Calculated properties

Formula	Symmetry	System	Theory	Remark	Result	expt.
K2MgWO2(PO4)2	#1	-	r²SCAN	-	convex hull distance ΔE_hull 0.0 meV atom⁻¹; E_coh per atom 5.48 eV atom⁻¹; crystal density 3.73 g/cm^3; ΔE_f with SOC -2.569 eV atom⁻¹	-
LiVWO6	#8	-	DD-r2SCANH with spin-orbit coupling	-	theoretical energy band gap 5.31 eV	-
Sc2TaNbO8	#3	-	PBEsol	-	ε_s 24.8	-
BaSr2Au4	#122	-	r²SCAN	-	CIE 1976 lightness 58; a* (CIELAB colour) 3; CIE 1976 b* coordinate -9; chroma C* 10	-
K2Pb(SeO4)2	#166	-	r2SCAN shifted to the HSE06 gap + spin-orbit coupling	-	refractive index in the long-wavelength limit 1.81; high-frequency dielectric constant 3.26; n at 589 nm 1.84; static electronic birefringence 0.007; optical birefringence at 589 nm 0.005; Abbe number V_d 36	-
Ca2VO4Cl	#57	oxygen vacancy defect (Va_O), 8e site (0.46, 0.23, 0.62)	r2SCAN with HSE06 band edges	further charges may be stable	emission FWHM at 300 K for hole capture in charge state +1 0.70 eV	-
NbPd12Zn3	#123	-	r²SCAN	-	unscreened Drude plasma frequency ħω_p 3.69 eV; lowest bare plasma energy over all polarisations 2.76 eV; localized surface plasmon resonance quality factor −ε_1/ε_2 at 633 nm 0.35; solar absorptance α_s (opaque) 35 %; light transmittance τ_v of a 10 nm layer 19 %; width of the hyperbolic region 0.00 eV	-
TaP	#109	-	r²SCAN	metallic, and in good metals electrons carry most of the heat	K/μ 1.68; longitudinal wave velocity 5.87 km/s; shear wave velocity 3.38 km/s; Debye-averaged speed of sound 3.76 km/s; θ_D 446 K; minimum phonon thermal conductivity 1.1 W/(m·K)	-
Te	R32	no spin	r2SCAN+rVV10	-	theoretical energy band gap 0.58 eV	Te (trigonal): band gap 0.33 eV (300 K, direct)
AgAlSbS4	Imma	-	r²SCAN	-	width of the hyperbolic region 0.04 eV; mean imaginary part of the interband dielectric function from 800 to 2500 nm 1.3	-
YCrFeCoC	Pmmm	-4.5% biaxial strain in the (001) plane, other dimensions held	PBEsol	-	near-Fermi-level density of states (DOS, window half-width ≈ 0.2 eV) 0.785 states/eV per atom; degree of spin polarisation around E_F -16.47 %; largest on-site spin moment 0.964 Bohr magnetons; E_strain 74.60 meV atom⁻¹; mean in-plane stress (negative in compression) -25.25 GPa	-
Cu2WO4	#2	-	r²SCAN	-	first-neighbor distance r(W–O) 1.74 Å; first-neighbor distance r(Cu–O) 1.84 Å	-
MnF4	#64	-	r2SCAN+U+rVV10	-	manganese electric field gradient (V_zz) -17.1 ×10²¹ V/m²; asymmetry parameter of the electric field gradient at Mn 0.02; Mn quadrupolar coupling magnitude 137 MHz; highest nuclear quadrupole resonance frequency of manganese 41.0 MHz	-
Ba4Ti3O10	#42	n-type conduction	r2SCAN + spin-orbit coupling	-	thermopower at 600 K for a doping level of 1e+18 cm⁻³ -662 μV K⁻¹; thermopower at 600 K for a doping level of 1e+19 cm⁻³ -464 μV K⁻¹; thermopower at 600 K for a doping level of 1e+20 cm⁻³ -266 μV K⁻¹; thermopower at 600 K for a doping level of 1e+21 cm⁻³ -98 μV K⁻¹	-
In0.38Zn0.38Al0.24O1.31 glass	-	-	r²SCAN	a learned potential made the glass	dielectric constant κ (static) 13.502	-
AlCl3	#12	-	r2SCAN+rVV10	-	enthalpy of formation -1.86 eV atom⁻¹	formation enthalpy -704.3 kJ/mol (298.15 K, evaluated thermochemical table)
BaCu2GeS4	#121	-	r²SCAN	-	number of electrons in occupied 5p states per Ba atom 6.0; band center ε_5p − E_VBM of occupied Ba states -12.88 eV; number of electrons in occupied 3d states per Cu atom 9.8; band center ε_3d − E_VBM of occupied Cu states -1.81 eV; number of electrons in occupied 4s states per Ge atom 1.2; band center ε_4s − E_VBM of occupied Ge states -11.05 eV	-
K2Pb2O3	#199	fluorine substitutional on oxygen (FO), substituted fraction x = 1/12	PBEsol	-	substitutional energy -0.68 eV	-
Ba3Au4In2Ga2	#164	-	r²SCAN	-	theoretical band gap with SOC 0.00 eV	-
Hg9(AsO4)4	#161	-	r²SCAN	-	number of electrons in occupied 2p states per O atom 5.1; band center ε_2p − E_VBM of occupied O states -2.56 eV	-
Ti5NbIr2	#115	-	r²SCAN	-	niobium electric field gradient (V_zz) 19.0 ×10²¹ V/m²; asymmetry parameter of the electric field gradient at Nb 0.00; Nb quadrupolar coupling magnitude 147 MHz; highest nuclear quadrupole resonance frequency of niobium 24.5 MHz	-
KBeF3	#19	-	r²SCAN	-	root mean square displacement (RMSD) of K along the crystallographic a axis at 298 K 0.133 Å; rms displacement u_rms of K along [010] at T = 298 K 0.153 Å; rms vibrational amplitude of potassium in the c direction at 298 K 0.172 Å; root mean square displacement (RMSD) of Be along the crystallographic a axis at 298 K 0.111 Å; rms displacement u_rms of Be along [010] at T = 298 K 0.130 Å; rms vibrational amplitude of beryllium in the c direction at 298 K 0.137 Å	-
LiRaSb	P63/mmc	-	r2SCAN+rVV10	-	DOS effective mass m_d* of the conduction band 0.69 mₑ; N_C (300 K) 1.4e+19 cm⁻³; energy separation between the two lowest conduction bands 0.20 eV; effective mass of holes 0.52 mₑ; m*_DOS,h 0.86 mₑ; effective density of states for holes at T = 300 K 2e+19 cm⁻³	-
Cs2Al2O(AsO4)2	#2	n-type conduction	r2SCAN + spin-orbit coupling	-	thermopower at 300 K for a doping level of 1e+18 cm⁻³ -400 μV K⁻¹; thermopower at 300 K for a doping level of 1e+19 cm⁻³ -210 μV K⁻¹; thermopower at 300 K for a doping level of 1e+20 cm⁻³ -67 μV K⁻¹	-